Task: estimate the DFT (r2SCAN) result for V2Fe3Pt3 [Pmmm] (remark: metallic, and in good metals electrons carry most of the heat).
Answer: K/μ 1.83, longitudinal speed of sound 5.02 km/s, transverse speed of sound 2.82 km/s, average speed of sound 3.14 km/s, Debye temperature TD 391 K and minimum lattice thermal conductivity 1.0 W/mK

Q: What does DFT (r2SCAN) give for Y4CuZn [P4/mmm] (remark: metallic, and in good metals electrons carry most of the heat)?
A: The K/μ is 1.69, the longitudinal speed of sound is 4.33 km/s, the transverse speed of sound is 2.49 km/s, the average speed of sound is 2.77 km/s, the Debye temperature TD is 279 K and the minimum lattice thermal conductivity is 0.60 W/mK.

Q: What does DFT (r2SCAN) give for LiLa(CN2)2 [P2_1/m]?
A: The K/μ is 2.94, the longitudinal speed of sound is 5.70 km/s, the transverse speed of sound is 2.76 km/s, the average speed of sound is 3.10 km/s, the Debye temperature TD is 395 K and the minimum lattice thermal conductivity is 1.1 W/mK.

Task: estimate the DFT (r2SCAN) result for Zr3Ta [Pmmn] (remark: metallic, and in good metals electrons carry most of the heat).
Answer: K/μ 2.76, longitudinal speed of sound 4.33 km/s, transverse speed of sound 2.14 km/s, average speed of sound 2.40 km/s, Debye temperature TD 256 K and minimum lattice thermal conductivity 0.61 W/mK

Task: estimate the r²SCAN+rVV10 result for SnTe5 [C2/m] (remark: metallic, and in good metals electrons carry most of the heat).
Answer: K/μ 1.98, longitudinal speed of sound 2.64 km/s, transverse speed of sound 1.45 km/s, average speed of sound 1.61 km/s, Debye temperature TD 150 K and minimum lattice thermal conductivity 0.30 W/mK

Q: What does DFT (r2SCAN) give for Ca2Ti2O5Se2 [C2/m]?
A: The K/μ is 2.18, the longitudinal speed of sound is 6.14 km/s, the transverse speed of sound is 3.27 km/s, the average speed of sound is 3.66 km/s, the Debye temperature TD is 432 K and the minimum lattice thermal conductivity is 1.1 W/mK.

Task: estimate the DFT (r2SCAN) result for Hf6Sn2Si [P-62m] (remark: metallic, and in good metals electrons carry most of the heat).
Answer: K/μ 1.76, longitudinal speed of sound 4.39 km/s, transverse speed of sound 2.49 km/s, average speed of sound 2.77 km/s, Debye temperature TD 300 K and minimum lattice thermal conductivity 0.69 W/mK

Task: estimate the DFT (r2SCAN) result for La2CoRuSi2 [P-4m2] (remark: metallic, and in good metals electrons carry most of the heat).
Answer: K/μ 1.48, longitudinal speed of sound 4.22 km/s, transverse speed of sound 2.52 km/s, average speed of sound 2.79 km/s, Debye temperature TD 302 K and minimum lattice thermal conductivity 0.68 W/mK

Q: What does DFT (r2SCAN) give for Sc3Ru2In [P4/mmm] (remark: metallic, and in good metals electrons carry most of the heat)?
A: The K/μ is 2.08, the longitudinal speed of sound is 5.21 km/s, the transverse speed of sound is 2.82 km/s, the average speed of sound is 3.15 km/s, the Debye temperature TD is 356 K and the minimum lattice thermal conductivity is 0.87 W/mK.

Task: estimate the DFT (r2SCAN) result for Ruddlesden–Popper NaPrTiO4.
Answer: K/μ 2.19, longitudinal speed of sound 6.33 km/s, transverse speed of sound 3.37 km/s, average speed of sound 3.77 km/s, Debye temperature TD 477 K and minimum lattice thermal conductivity 1.3 W/mK

Task: estimate the DFT (r2SCAN) result for Cs4(HSeO4)2(H3AsO4)(SeO4) [P2_1].
Answer: K/μ 2.61, longitudinal speed of sound 2.74 km/s, transverse speed of sound 1.38 km/s, average speed of sound 1.55 km/s, Debye temperature TD 179 K and minimum lattice thermal conductivity 0.46 W/mK

Task: estimate the DFT (r2SCAN) result for CaAg2ZnF8 [P-1].
Answer: K/μ 3.56, longitudinal speed of sound 4.29 km/s, transverse speed of sound 1.94 km/s, average speed of sound 2.19 km/s, Debye temperature TD 268 K and minimum lattice thermal conductivity 0.77 W/mK

Q: What does DFT (r2SCAN) give for MnAl5 [P-62m] (remark: metallic, and in good metals electrons carry most of the heat)?
A: The K/μ is 1.35, the longitudinal speed of sound is 6.64 km/s, the transverse speed of sound is 4.05 km/s, the average speed of sound is 4.47 km/s, the Debye temperature TD is 541 K and the minimum lattice thermal conductivity is 1.4 W/mK.

Q: What does DFT (r2SCAN) give for RbCuO2 [Cmcm]?
A: The K/μ is 2.35, the longitudinal speed of sound is 3.91 km/s, the transverse speed of sound is 2.04 km/s, the average speed of sound is 2.28 km/s, the Debye temperature TD is 253 K and the minimum lattice thermal conductivity is 0.62 W/mK.

Q: What does DFT (r2SCAN) give for V4Ru5In [P4/mmm] (remark: metallic, and in good metals electrons carry most of the heat)?
A: The K/μ is 2.38, the longitudinal speed of sound is 6.00 km/s, the transverse speed of sound is 3.11 km/s, the average speed of sound is 3.49 km/s, the Debye temperature TD is 430 K and the minimum lattice thermal conductivity is 1.2 W/mK.

Q: What does r²SCAN+rVV10 give for layered double perovskite Cs4CdSb2Cl12?
A: The K/μ is 1.98, the longitudinal speed of sound is 2.91 km/s, the transverse speed of sound is 1.60 km/s, the average speed of sound is 1.78 km/s, the Debye temperature TD is 168 K and the minimum lattice thermal conductivity is 0.34 W/mK.

Task: estimate the DFT (r2SCAN) result for Nb3Mn2Al3 [Immm] (remark: metallic, and in good metals electrons carry most of the heat).
Answer: K/μ 2.40, longitudinal speed of sound 5.58 km/s, transverse speed of sound 2.89 km/s, average speed of sound 3.23 km/s, Debye temperature TD 383 K and minimum lattice thermal conductivity 1.0 W/mK

Task: estimate the DFT (r2SCAN) result for In2AlF9 [P321].
Answer: K/μ 1.55, longitudinal speed of sound 5.44 km/s, transverse speed of sound 3.21 km/s, average speed of sound 3.55 km/s, Debye temperature TD 426 K and minimum lattice thermal conductivity 1.1 W/mK

Task: estimate the DFT (r2SCAN) result for SrV3O9 [C2221].
Answer: K/μ 2.54, longitudinal speed of sound 3.88 km/s, transverse speed of sound 1.97 km/s, average speed of sound 2.21 km/s, Debye temperature TD 256 K and minimum lattice thermal conductivity 0.66 W/mK

Q: What does DFT (r2SCAN) give for ZrCoBi [F-43m]?
A: The K/μ is 1.86, the longitudinal speed of sound is 4.71 km/s, the transverse speed of sound is 2.64 km/s, the average speed of sound is 2.93 km/s, the Debye temperature TD is 323 K and the minimum lattice thermal conductivity is 0.76 W/mK.
When it is measured, the longitudinal speed of sound is 4.613 km/s (polycrystal, 295 K, ultrasonic speeds of sound), the transverse speed of sound is 2.558 km/s (polycrystal, 295 K, ultrasonic speeds of sound), the mean speed of sound is 2.8 km/s (polycrystal) and the Debye temperature is 314 K (polycrystal, 295 K, from elastic constants, ultrasonic speeds of sound).

Q: What does DFT (r2SCAN) give for NaAs [P2_1/c]?
A: The K/μ is 1.80, the longitudinal speed of sound is 3.77 km/s, the transverse speed of sound is 2.13 km/s, the average speed of sound is 2.37 km/s, the Debye temperature TD is 247 K and the minimum lattice thermal conductivity is 0.55 W/mK.

Task: estimate the DFT (r2SCAN) result for LaCoRhGe2 [I-4m2] (remark: metallic, and in good metals electrons carry most of the heat).
Answer: K/μ 1.99, longitudinal speed of sound 4.80 km/s, transverse speed of sound 2.63 km/s, average speed of sound 2.93 km/s, Debye temperature TD 332 K and minimum lattice thermal conductivity 0.81 W/mK

Task: estimate the r²SCAN+U+rVV10 result for RbTiI3 [P1].
Answer: K/μ 3.11, longitudinal speed of sound 2.20 km/s, transverse speed of sound 1.04 km/s, average speed of sound 1.18 km/s, Debye temperature TD 103 K and minimum lattice thermal conductivity 0.21 W/mK

Task: estimate the r²SCAN+rVV10 result for CuInSnSe4 [I-4].
Answer: K/μ 1.91, longitudinal speed of sound 3.36 km/s, transverse speed of sound 1.86 km/s, average speed of sound 2.07 km/s, Debye temperature TD 208 K and minimum lattice thermal conductivity 0.45 W/mK

Q: What does DFT (r2SCAN) give for Nb2WB2 [P4/mbm] (remark: metallic, and in good metals electrons carry most of the heat)?
A: The K/μ is 1.39, the longitudinal speed of sound is 7.26 km/s, the transverse speed of sound is 4.40 km/s, the average speed of sound is 4.86 km/s, the Debye temperature TD is 628 K and the minimum lattice thermal conductivity is 1.7 W/mK.

Q: What does DFT (r2SCAN) give for KEuPO4 [Pnma]?
A: The K/μ is 2.28, the longitudinal speed of sound is 4.79 km/s, the transverse speed of sound is 2.52 km/s, the average speed of sound is 2.82 km/s, the Debye temperature TD is 348 K and the minimum lattice thermal conductivity is 0.94 W/mK.

Q: What does DFT (r2SCAN) give for lithium strontium phosphate [P6_1]?
A: The K/μ is 1.75, the longitudinal speed of sound is 6.09 km/s, the transverse speed of sound is 3.47 km/s, the average speed of sound is 3.86 km/s, the Debye temperature TD is 493 K and the minimum lattice thermal conductivity is 1.3 W/mK.

Task: estimate the r²SCAN+rVV10 result for C10H8BiCl3N2 [P-1].
Answer: K/μ 2.30, longitudinal speed of sound 3.50 km/s, transverse speed of sound 1.83 km/s, average speed of sound 2.05 km/s, Debye temperature TD 260 K and minimum lattice thermal conductivity 0.72 W/mK

Q: What does DFT (r2SCAN) give for CdSbS2Cl [Pnma]?
A: The K/μ is 2.03, the longitudinal speed of sound is 3.59 km/s, the transverse speed of sound is 1.96 km/s, the average speed of sound is 2.19 km/s, the Debye temperature TD is 226 K and the minimum lattice thermal conductivity is 0.50 W/mK.

Q: What does DFT (r2SCAN) give for Ca3AuAl3Si2 [P-62m] (remark: metallic, and in good metals electrons carry most of the heat)?
A: The K/μ is 1.22, the longitudinal speed of sound is 6.11 km/s, the transverse speed of sound is 3.83 km/s, the average speed of sound is 4.21 km/s, the Debye temperature TD is 460 K and the minimum lattice thermal conductivity is 1.0 W/mK.

Q: What does DFT (r2SCAN) give for Mg14HfSn [Amm2] (remark: metallic, and in good metals electrons carry most of the heat)?
A: The K/μ is 2.10, the longitudinal speed of sound is 5.04 km/s, the transverse speed of sound is 2.72 km/s, the average speed of sound is 3.04 km/s, the Debye temperature TD is 321 K and the minimum lattice thermal conductivity is 0.74 W/mK.

Q: What does DFT (r2SCAN) give for Sc6MnAs2 [P-62m] (remark: metallic, and in good metals electrons carry most of the heat)?
A: The K/μ is 1.52, the longitudinal speed of sound is 5.75 km/s, the transverse speed of sound is 3.40 km/s, the average speed of sound is 3.77 km/s, the Debye temperature TD is 410 K and the minimum lattice thermal conductivity is 0.93 W/mK.